Calculated properties

Formula  Space group  observed  Functional  Bulk elastic modulus [GPa]
cubic potassium aluminate  -  -  r²SCAN  100
Sc4CoRu2Sn  R-3m  -  r²SCAN  118
BiSrBa2N  P4/mmm  -  r²SCAN+rVV10  43
ferroelectric sodium nitrite  -  bulk modulus = 21.9 GPa (single crystal, X-ray diffraction in a diamond anvil cell)  revTPSS, Reuss's bound, as under hydrostatic pressure  21